DFT results

We ran RPBE on the (10-10) surface of Mn5FeGe3 (P63/mcm) and found that its adsorption energy of C by RPBE is 2.35 eV.

When Cu2ZnSiTe3S (Cm) (at 600 K) is calculated with r2SCAN, the cubic forces at classical thermal displacements percent of harmonic is 30, the four phonon percent of heat carrying phonons scattering is 21 and the tunnelling percent of conductivity is 4.

When free holes in Cu2SiTe2Se (Cmc21) is calculated with r2SCAN + spin-orbit coupling (remark: The undoped crystal's own electrons and holes change the coefficient by 10 μV/K or more up to 10¹⁹ per cm³ at 600 K and up to 10²⁰ at 900 K, and the second set's often at heavier doping and lower temperature too. Those values, of which some even have their sign reversed, hang on the gap, and on giving electrons and holes the same relaxation time. r2SCAN usually makes a gap too narrow. HSE06 gives these bands a gap of 0.94 eV), the Seebeck coefficient at 300 K (doping 1e+18 per cm³) is 558 μV/K, the Seebeck coefficient at 300 K (doping 1e+19 per cm³) is 362 μV/K, the Seebeck coefficient at 300 K (doping 1e+20 per cm³) is 180 μV/K and the Seebeck coefficient at 300 K (doping 1e+21 per cm³) is 50 μV/K.

We ran r2SCAN on TaRu5 (Cmmm) (at the lattice parameters of TaNi5) and found that its lowest optical phonon at the zone centre (negative if imaginary) is 182.1 cm⁻¹.

When the (10-17) surface of Mg25Al2O28 (R-3m) is calculated with r2SCAN (remark: may be polar), the surface energy is 1.2 J/m².

We ran PBEsol on La3Zn2Sn2 (Immm) and found that its elastic Debye temperature is 222.3 K.

When La12Co6Sb (Im-3) is calculated with r2SCAN, the quadrupole coupling size (Co) is 43.8 MHz, the highest NQR line (Co) is 9.38 MHz, the field gradient Vzz (Sb) is 0.10 ×10²¹ V/m², the field gradient's asymmetry (Sb) is 0.35, the quadrupole coupling size (Sb) is 1.30 MHz and the highest NQR line (Sb) is 0.382 MHz.

We ran r2SCAN+rVV10 on RbPbAuS2 (Cmme) and found that its electron density of states mass is 0.43 m_e, its effective density of conduction states at 300 K is 7.2e+18 per cm³, its distance to the next conduction band is 0.78 eV, its hole mass is 1.2 m_e, its hole density of states mass is 1.3 m_e and its effective density of valence states at 300 K is 3.8e+19 per cm³.

We ran HSE06 on the (111) surface of double perovskite Sr2CoNbO6 (Fm-3m) (terminated by a half layer of Co, with SrO3 beneath, from the bulk band edges) and found that its surface electron affinity is 2.1 eV.

We ran r2SCAN on BaNi2Ga3 (Cmcm) and found that its mean Bader charge (Ba) is 1.10 e, its mean Bader charge (Ni) is -0.44 e and its mean Bader charge (Ga) is -0.08 e.

When LiBa2Si3 (Fddd) is calculated with r2SCAN, the bulk modulus is 42 GPa.

We ran r2SCAN+D3(BJ) on orthorhombic Sb2Se3 (Pnma) (-3% biaxial strain in the (100) plane) and found that its volume is 27 Å³ per atom. When unstrained Sb2Se3 (Pnma) is measured, the volume is 27.09 Å³/atom (diffraction).

When Mg2AlVO6 (R3) is calculated with PBEsol, the volume is 10 Å³ per atom.

When Zr3WN6 (Cmc21) is calculated with r2SCAN, the nearest neighbours (W–N) is 1.83 Å and the nearest neighbours (Zr–N) is 2.09 Å.

When Mg substituting for Fe in MnFe2Si (Fm-3m) (1 in 16) is calculated with PBEsol+DMFT, the largest lasting moment of a d shell in the paramagnet is 2.753 μB and the largest instantaneous moment of a d shell is 3.073 μB.

When Al2AgCu5 (P4/mmm) is calculated with r2SCAN, the formation energy is -0.1 eV per atom.

When Pt8Cu2Ga (C2/m) is calculated with r2SCAN, the field gradient Vzz (Cu) is 1.12 ×10²¹ V/m², the field gradient's asymmetry (Cu) is 0.91, the quadrupole coupling size (Cu) is 5.96 MHz, the highest NQR line (Cu) is 3.36 MHz, the field gradient Vzz (Ga) is 2.34 ×10²¹ V/m² and the field gradient's asymmetry (Ga) is 0.26.

When Ag2MgAsSe4 (I-4) is calculated with r2SCAN+rVV10, the absorption of a small sphere in water (400 to 700 nm) is 9.3 μm²/μm³ and the absorption of a small sphere in water (700 to 1350 nm) is 4.2 μm²/μm³.

When Sc2Pt3Zn2 (C2/m) is calculated with r2SCAN, the bulk modulus is 120 GPa.

We ran r2SCAN on IrPd2 (Cmcm) and found that its magnetic moment is 0.0 μB per atom.

We ran r2SCAN on La3Co2Ge7 (Cmmm) and found that its electrons per atom (filled shells, La 5d) is 2.3, its band centre from the Fermi level (filled shells, La 5d) is -2.87 eV, its electrons per atom (filled shells, La 4f) is 0.2, its band centre from the Fermi level (filled shells, La 4f) is -1.62 eV, its electrons per atom (filled shells, Co 3d) is 8.0 and its band centre from the Fermi level (filled shells, Co 3d) is -1.78 eV.

We ran r2SCAN on La2(CN2)NI (Cmmm) and found that its mean Bader basin volume (La) is 20.6 Å³, its mean Bader basin volume (C) is 6.5 Å³, its mean Bader basin volume (N) is 17.1 Å³ and its mean Bader basin volume (I) is 39.4 Å³.

When Si replacing Hf in amorphous hafnium-oxygen (33.3 at.% Hf and 66.7 at.% O) is calculated with HSE06 (remark: this method failed its lab check; a learned potential made the glass), the standard deviation over sites of the transition level above valence band (+1/0) is 0.32 eV and the standard deviation over sites of the transition level above valence band (0/-2) is 0.33 eV.

We ran r2SCAN on Zn4InGa (F-43m) and found that its colour CIELAB (L*) is 97, its colour CIELAB (a*) is 0.00, its colour CIELAB (b*) is 1 and its colour CIELAB (C*) is 1.